crystal	space group	system	lab value	theory	remark	result
calcium hafnium niobium nitride Ca3HfNb3N8	R-3m, No. 166	-	-	DFT-r2SCAN	-	hull distance 60 meV per atom; atomization energy per atom 6.06 eV/atom; N(E_F) 0.16 per eV per atom; bare Sommerfeld coefficient 5.9 mJ/(mol K²); calculated density 5.92 g/cc; formation energy with SOC -1.382 eV/atom
In2(C2O4)(SeO3)2·4H2O	P-1, No. 2	-	-	r2SCAN+rVV10	-	Cv (T = 50 K) 81 J/(mol K); Cv (T = 100 K) 190 J/(mol K); Cv (T = 200 K) 325 J/(mol K); Cv (T = 298 K) 409 J/(mol K); Cv (T = 600 K) 532 J/(mol K); Cv (T = 1000 K) 599 J/(mol K)
La12Co5Rh	C2/m	-	-	r2SCAN+rVV10	-	hull distance 116 meV per atom; atomization energy per atom 4.55 eV/atom; N(E_F) 1.00 per eV per atom; bare Sommerfeld coefficient 42.3 mJ/(mol K²); calculated density 6.31 g/cc
LaNiRhSbAs	P4/nmm, No. 129	-	-	DFT-r2SCAN	-	hull distance 0.0 meV per atom; atomization energy per atom 4.84 eV/atom; N(E_F) 0.32 per eV per atom; bare Sommerfeld coefficient 3.80 mJ/(mol K²); calculated density 8.54 g/cc; formation energy with SOC -0.951 eV/atom
SrFe2(SeO3)4	P2/m, No. 10	-	-	r2SCAN+U	-	Cv (T = 50 K) 72 J/(mol K); Cv (T = 100 K) 173 J/(mol K); Cv (T = 200 K) 296 J/(mol K); Cv (T = 298 K) 363 J/(mol K); Cv (T = 600 K) 437 J/(mol K); Cv (T = 1000 K) 460 J/(mol K)
yttrium aluminum oxynitride glass (Y0.79Al0.21O1.348N0.101)	-	-	-	r2SCAN+rVV10	a learned potential made the glass	phonon entropy S_ph (T = 300 K) 2.42 k_B per atom; zero-point energy per atom 65.1 meV per atom
YNiAl3 intermetallic	Pnma, No. 62	-	-	PBEsol+DMFT	-	linear specific heat coefficient γ 4.865 mJ/(mol K²)
pyrite-type MgTe2	Pa-3	element: Te	-	r2SCAN+rVV10, harmonic, at constant volume	-	C_V(298 K) from r2SCAN harmonic phonons 71.7 J/(mol K)
thallium chromium telluride Tl2Cr3Te6	C2/m, No. 12	-	-	r2SCAN, harmonic	-	phonon entropy at 298 K calculated with r2SCAN 502 J/(mol K); highest Γ-point phonon frequency without LO-TO splitting (r2SCAN) 223 cm⁻¹; largest imaginary phonon frequency (r2SCAN, given as negative, 0 if none) 0 cm⁻¹; minimum optical phonon frequency at q = 0 (r2SCAN, imaginary given as negative) 35 cm⁻¹; r²SCAN mean phonon frequency 112 cm⁻¹; zero-point energy (r2SCAN) 20.9 meV per atom
KNaSe	F-43m	-	-	PET-OMAD-S (machine-learned potential)	-	mean linear expansion coefficient α at 300 K 34.82 ×10⁻⁶ K⁻¹; Grüneisen coefficient at a temperature of 300 K 1.674; heat capacity at constant pressure (300 K) 76.62 J/(mol K); entropy at 298.15 K 127.77 J/(mol K)
LiAu3 intermetallic	Pm-3m, No. 221	-	-	DFT-r2SCAN	-	hull distance 0.0 meV per atom; atomization energy per atom 3.33 eV/atom; N(E_F) 0.29 per eV per atom; bare Sommerfeld coefficient 2.76 mJ/(mol K²); calculated density 15.23 g/cc; formation energy with SOC -0.376 eV/atom
LiGd2Ru intermetallic	Fm-3m, No. 225	-	-	DFT-r2SCAN	-	hull distance 16 meV per atom; atomization energy per atom 4.16 eV/atom; N(E_F) 0.47 per eV per atom; bare Sommerfeld coefficient 4.44 mJ/(mol K²); calculated density 8.18 g/cc
TaPd intermetallic	P4/mmm, No. 123	-	-	DFT-r2SCAN	-	lowest zone-centre optic mode frequency (negative when imaginary) 126.2 cm⁻¹; mean linear expansion coefficient α at 300 K 8.363 ×10⁻⁶ K⁻¹; basal-plane linear expansion coefficient α_⊥ at 300 K 8.769 ×10⁻⁶ K⁻¹; CTE ∥ c at 300 K 7.553 ×10⁻⁶ K⁻¹; Grüneisen coefficient at a temperature of 300 K 2.219; heat capacity at constant pressure (300 K) 49.76 J/(mol K)
TaPd2	I4/mmm	-	-	PBEsol+DMFT	-	linear specific heat coefficient γ 3.498 mJ/(mol K²)
K2NiF4-type Ba2ZrO4	-	-	-	DFT-r2SCAN	-	Cv (T = 50 K) 41.3 J/(mol K); Cv (T = 100 K) 86.1 J/(mol K); Cv (T = 200 K) 130.9 J/(mol K); Cv (T = 298 K) 149.8 J/(mol K); Cv (T = 600 K) 167.3 J/(mol K); Cv (T = 1000 K) 172.2 J/(mol K)
La2CuAg intermetallic	Pmc2_1, No. 26	-	-	DFT-r2SCAN	-	hull distance 16 meV per atom; atomization energy per atom 3.86 eV/atom; N(E_F) 0.54 per eV per atom; bare Sommerfeld coefficient 5.08 mJ/(mol K²); calculated density 6.97 g/cc
LaPdGeSi2	I4mm, No. 107	-	-	DFT-r2SCAN	-	hull distance 37 meV per atom; atomization energy per atom 4.95 eV/atom; N(E_F) 0.23 per eV per atom; bare Sommerfeld coefficient 2.65 mJ/(mol K²); calculated density 6.51 g/cc
CsNa4Hg3F12	Im-3	-	-	DFT-r2SCAN	-	hull distance 20 meV per atom; atomization energy per atom 3.08 eV/atom; N(E_F) 0.76 per eV per atom; bare Sommerfeld coefficient 36.0 mJ/(mol K²); calculated density 5.85 g/cc; formation energy with SOC -2.230 eV/atom
Ti6CoS2	P-62m	-	-	DFT-r2SCAN	-	hull distance 56 meV per atom; atomization energy per atom 5.15 eV/atom; N(E_F) 0.59 per eV per atom; bare Sommerfeld coefficient 12.42 mJ/(mol K²); calculated density 5.27 g/cc
Co3AuSn2	P-3m1	(10-10) surface, 7.5 Å film	-	PBEsol+DMFT	-	linear specific heat coefficient γ 114.96 mJ/(mol K²)
Y3CuGeSe7	P6_3, No. 173	-	-	DFT-r2SCAN	-	phonon contribution to the entropy (T = 50 K) 58 J/(mol K); phonon contribution to the entropy (T = 100 K) 169 J/(mol K); phonon contribution to the entropy (T = 200 K) 337 J/(mol K); phonon contribution to the entropy (T = 298 K) 449 J/(mol K); phonon contribution to the entropy (T = 600 K) 653 J/(mol K); phonon contribution to the entropy (T = 1000 K) 804 J/(mol K)
monoclinic Cu2SiS3	Cc, No. 9	-	-	DFT-r2SCAN	-	phonon contribution to the entropy (T = 50 K) 17.4 J/(mol K); phonon contribution to the entropy (T = 100 K) 53.4 J/(mol K); phonon contribution to the entropy (T = 200 K) 118.2 J/(mol K); phonon contribution to the entropy (T = 298 K) 166.8 J/(mol K); phonon contribution to the entropy (T = 600 K) 264.0 J/(mol K); phonon contribution to the entropy (T = 1000 K) 338.4 J/(mol K)
YFe4Ge2	P42/mnm	-	-	DFT-r2SCAN	-	hull distance 69 meV per atom; atomization energy per atom 4.64 eV/atom; N(E_F) 0.51 per eV per atom; bare Sommerfeld coefficient 8.33 mJ/(mol K²); calculated density 7.14 g/cc
YB2C2	P4/mbm, No. 127	-	Sommerfeld coefficient 3.15 mJ/(mol K²) (below 1.6 K, by heat capacity, on a textured polycrystal)	r2SCAN with the coupling to phonons	-	r2SCAN Sommerfeld coefficient 3.16 mJ/(mol K²)
MoNi4Rh intermetallic	F-43m, No. 216	-	-	DFT-r2SCAN	-	hull distance 41 meV per atom; atomization energy per atom 4.99 eV/atom; N(E_F) 0.85 per eV per atom; bare Sommerfeld coefficient 11.94 mJ/(mol K²); calculated density 10.27 g/cc
Hf2TiTaAl3 intermetallic	P6mm, No. 183	-	-	r2SCAN, quasi-harmonic to first order, at constant pressure, with the electrons' part, if any	-	C_p(300 K) from r2SCAN 161.7 J/(mol K)
yttrium iridium gallium germanide Y2Ir4GaGe3	P-4m2, No. 115	-	-	DFT-r2SCAN	-	hull distance 29 meV per atom; atomization energy per atom 5.97 eV/atom; N(E_F) 0.56 per eV per atom; bare Sommerfeld coefficient 13.2 mJ/(mol K²); calculated density 11.57 g/cc; formation energy with SOC -0.835 eV/atom
Ba3RhIn3 intermetallic	C2/m, No. 12	-	-	DFT-r2SCAN	-	hull distance 34 meV per atom; atomization energy per atom 3.19 eV/atom; N(E_F) 0.58 per eV per atom; bare Sommerfeld coefficient 9.52 mJ/(mol K²); calculated density 5.89 g/cc
zinc titanium nitride ZnTi4N3	Cmcm, No. 63	-	-	r2SCAN, harmonic	-	upper edge divided by lower edge of the lowest-frequency gap in the r2SCAN phonon spectrum (set to 1 without a gap) 1.36; zero-point energy (r2SCAN) 65.9 meV per atom; phonon entropy at 298 K calculated with r2SCAN 145.6 J/(mol K); C_V per unit volume at 298 K (r²SCAN, harmonic) 2.893 MJ/(m³·K)
zeta-CoZn13	-	-	-	DFT-r2SCAN	-	hull distance 0.0 meV per atom; atomization energy per atom 1.75 eV/atom; N(E_F) 0.18 per eV per atom; bare Sommerfeld coefficient 6.0 mJ/(mol K²); calculated density 7.81 g/cc
AgAu2CoIn2 intermetallic	P3m1, No. 156	-	-	PBEsol+DMFT	-	linear specific heat coefficient γ 21.876 mJ/(mol K²)
ScNiAl4 intermetallic	Pmma, No. 51	-	-	DFT-r2SCAN	-	hull distance 93 meV per atom; atomization energy per atom 4.31 eV/atom; N(E_F) 0.57 per eV per atom; bare Sommerfeld coefficient 8.04 mJ/(mol K²); calculated density 3.65 g/cc